We ran r2SCAN on Nb2CuP (space group P21/m) and found that its absorption cross section per particle volume (C_abs/V) for a small sphere immersed in water, 400 to 700 nm is 12 μm²/μm³ and its absorption cross section per particle volume (C_abs/V) for a small sphere immersed in water, 700 to 1350 nm is 4.5 μm²/μm³. We ran r2SCAN+rVV10 on H3 K1 Li2 O3 (space group P2_1/m) and found that its energy above the hull (EAH) is 0.0 meV atom⁻¹, its cohesion energy is 3.82 eV atom⁻¹ and its D_calc is 2.09 g/cm^3. We ran r2SCAN on La1 Mn1 N2(001) surface (space group Pmmn) (terminated by N over La) and found that its surface energy σ is 1.08 J m⁻². We ran r2SCAN on Co1 Gd1 Si3 (space group Fmm2) and found that its V/N is 15.6 A^3/atom. When Cu1 Ti1 Zr2 (space group P4/mmm) (ε_biax = +3% in the (100) plane, all other strains zero) is calculated with r2SCAN, the frequency of the lowest Γ-point optical mode (negative values denote imaginary frequencies) is 104.3 1/cm. When C5H10ClN3 (space group P2_1/c) is calculated with r2SCAN+rVV10, the mean Bader effective charge Q_B of C is 0.44 e, the mean Bader effective charge Q_B of H is 0.24 e, the mean Bader effective charge Q_B of N is -1.28 e and the mean Bader effective charge Q_B of Cl is -0.77 e. We ran r2SCAN on ordered Mg0.25Zn0.75O (space group P6_3mc) (temperature: 300) and found that its κ_L along the highest-κ direction at room temperature (r2SCAN, BTE) is 32.41 W/m-K, its isotropic average of the lattice thermal conductivity tensor at room temperature without isotopic disorder (phonon Boltzmann equation, r2SCAN meta-GGA) is 31.56 W/m-K, its 4-phonon to total scattering rate ratio for heat-carrying modes (phonon BTE, r2SCAN, 300 K) is 8.4 %, its phonon MFP at 50% of cumulative κ_L at room temperature from the Boltzmann transport equation with r2SCAN is 171.5 nm, its aa component of the lattice thermal conductivity tensor at room temperature (BTE with r2SCAN force constants) is 27.98 W/m-K and its lattice thermal conductivity along the b axis at room temperature (BTE, r2SCAN) is 27.98 W/m-K. We ran TM on Al1 As2 Ga3 Sb2 (space group Pmm2) (ε_biax = +1.6% in the (100) plane, all other strains zero) and found that its calculated bandgap energy is 0.16 eV. We ran r2SCAN with spin–orbit coupling on In1 Ir2 Nb2 Sb1 (space group I-42d) (remark: The undoped crystal's own electrons and holes change the coefficient by 10 μV/K or more up to 10¹⁸ per cm³ at 600 K and up to 10¹⁹ at 900 K, and the second set's often at heavier doping and lower temperature too. Those values, of which some even have their sign reversed, hang on the gap, and on giving electrons and holes the same relaxation time. HSE06 gives these bands a gap of 1.00 eV) and found that its n_i at room temperature is 1.9e+14 per cm³, its n_i at 600 K is 1.8e+17 per cm³ and its n_i at 900 K is 2.8e+18 per cm³. When scheelite-type BaWO4 (space group I4_1/a) ((001)-plane biaxial strain: -3%) is calculated with PBEsol, the frequency of the lowest Γ-point optical mode (negative values denote imaginary frequencies) is 52.88 1/cm, the mean clamped-ion dielectric constant is 3.598, the orientationally averaged refractive index in the long-wavelength limit is 1.897 and the birefringence (n_e − n_o) is 0.005. In the lab, unstrained BaWO4 (I41/a) shows a refractive index of 1.84. We ran HSE06 on ordered Sn0.6Si0.4 (space group R-3m) and found that its formation energy per atom is 0.14 eV atom⁻¹. We ran r2SCAN on Hf8Co3Cu (space group C222) and found that its DOS at E_F with SOC is 0.78 per eV per atom and its binding energy per atom relative to free atoms (SOC included) is 5.68 eV atom⁻¹. When CdMn7In16O32 (space group P-43m) (temperature: 300, grain: 50, mass of: Cd, mass: 54.9) is calculated with Boltzmann equation in r2SCAN+U, with Cd's mass set to 54.9 (remark: without scattering by spins), the orientation-averaged phonon thermal conductivity at room temperature from the Boltzmann transport equation using r²SCAN+U and a modified mass for one element is 18.97 W/m-K, the lattice thermal conductivity along the most conductive direction at room temperature from the Boltzmann transport equation (r2SCAN+U, atomic mass of one element changed) is 18.97 W/m-K, the r2SCAN+U BTE phonon thermal conductivity κ_ph in the direction of poorest heat conduction at room temperature, with one element's atomic mass changed is 18.97 W/m-K, the max/min anisotropy of κ_lat at room temperature from the r2SCAN+U phonon BTE with mass substitution on one element is 1.00, the average isotopically pure lattice thermal conductivity at room temperature (BTE, r2SCAN+U, atomic mass of one element modified) is 18.99 W/m-K and the lattice thermal conductivity along the a axis at room temperature from the Boltzmann transport equation using r²SCAN+U, with the mass of one element altered is 18.97 W/m-K. When As2 I12 Mg3 (space group P622) is calculated with r2SCAN with independent particles and HSE06's gap, at 589 nm, the birefringence Δn at 589 nm for a photon energy below the direct gap is 0.032 and the index of refraction at λ = 589 nm (if hν is below the direct bandgap) is 1.93. When wurtzite CdS (space group P6_3mc) ([1-100] axis strained uniaxially by -1.5%) is calculated with OFR2, the strain energy per atom is 1.001 meV atom⁻¹ and the uniaxial stress σ (positive in tension) is -0.655 GPa. We ran PBEsol+U on pyrochlore Dy2Ru2O7 and found that its wavenumber of the most intense infrared band is 575 1/cm, its IR intensity of the most intense mode is 5204 km/mol, its infrared intensity sum is 11278 km/mol and its largest ω_LO among the polar modes is 690 1/cm. When C9H6N2S (space group P-1) is calculated with r2SCAN+rVV10, the electron effective mass at 7° from the normal to the ab plane is 1.1 m_e, the effective mass of electrons at an angle of 12° to the crystallographic b axis is 5.2 m_e and the electron eff. mass (12° off the (100) normal) is 19 m_e. We ran HSE06+D3(BJ) on Ga3AlSe3S (space group P3m1) and found that its photon energy at which the absorption coefficient reaches 10 μm⁻¹ is 3.620 eV, its R(589 nm) is 21.66 %, its n(589 nm) is 2.741, its imaginary part of the refractive index at 589 nm is 0.001, its n(193 nm) is 2.417 and its imaginary part of the refractive index at 193 nm is 2.349. We ran r2SCAN+rVV10 on Br8 In6 Mg1 (space group R-3) and found that its formation energy per atom is -0.89 eV atom⁻¹. We ran HSE06 on As2 Cu1 K5 (space group P6_3/mmc) and found that its calculated bandgap energy is 1.00 eV. We ran r2SCAN on Mo5 Sc1 (space group Cmmm) and found that its Fermi-level DOS projected onto Sc 3d orbitals (per eV per Sc atom) is 0.31 and its Fermi-level DOS projected onto Mo 4d orbitals (per eV per Mo atom) is 0.44. We ran r2SCAN on Dy2 Mo1 O6 (space group C2/c) and found that its V/N is 12.7 A^3/atom. Measurements on Dy2 Mo1 O6 (C2/c) find a volume of 12.88 Å³/atom (diffraction). When Ni1 Pt1 Zn7 (space group Fmm2) (in the PtZn7Ag lattice) is calculated with r2SCAN, the mean nearest-neighbor separation is 2.634 Å and the average distance from the Ni site to its 12 nearest neighbors is 2.685 Å. We ran HSE06 on C8H10O4 (space group P-1) and found that its calculated smallest direct gap is 3.41 eV and its calculated band gap including spin-orbit coupling is 3.41 eV. We ran r2SCAN on NdP3O9·3H2O (space group P-6) (remark: has imaginary modes) and found that its lowest phonon frequency ω_min (imaginary shown as negative) is -48 1/cm, its maximum phonon frequency is 3756 1/cm and its highest zone-centre LO frequency is 3756 1/cm. When Pd2InAl (space group P4/mmm) is calculated with N12, the frequency of the lowest Γ-point optical mode (negative values denote imaginary frequencies) is 84.98 1/cm. When Hf1 S1 Se3 Sn1 (space group Cm) is calculated with r2SCAN+D3(BJ), the formation energy per atom is -1.05 eV atom⁻¹. We ran r2SCAN+rVV10 on Ga1 H1 Po1 (space group Cm) and found that its hole eff. mass (24° from bc-plane normal) is 1.5 m_e, its m*_h,b is 1.6 m_e and its effective mass of holes at an angle of 10° to [10−1] is 2.6 m_e. When Ge1 Pd2 Sc2 (space group C2/c) is calculated with r2SCAN, the width of the hyperbolic region is 0.00 eV and the average interband ε₂ between 800 and 2500 nm is 38. When Ge1 H3 Rb1 (space group P2_1/m) is calculated with r2SCAN with spin–orbit coupling, the magnitude of the valence-band spin splitting is 0.00 meV, the spin-splitting coefficient α_VB is 0.00 eV Å, the spin splitting Δ_CB is 0.00 meV and the CB spin-splitting coefficient α is 0.00 eV Å. We ran PET-MAD-S 1.6 (machine-learned potential) on famatinite-type Cu3AsSe4 ([110]–[001] shear strain: +1.5%) and found that its strain energy per atom is 0.645 meV atom⁻¹ and its shear stress is 0.584 GPa. We ran r2SCAN on O12 Th1 Tl2 U3 (space group R-3m) and found that its occupation n_5f per Th atom is 0.6, its thorium 5f band centre (filled states only, valence band top at zero) is -1.59 eV, its occupation n_6d per U atom is 1.6, its uranium 6d band centre (filled states only, valence band top at zero) is -3.08 eV, its occupation n_5f per U atom is 2.4 and its uranium 5f band centre (filled states only, valence band top at zero) is -1.75 eV.